Experimental results

Q: What cell volume has been measured for PWO5 (Pnma, 56 atoms per cell, diffraction)?
A: 850.4 Å³.

Q: What cell volume has been measured for Co2SiO4 (γ (spinel), Fd-3m, Z = 8, 296 K, X-ray diffraction)?
A: 539.2 Å³.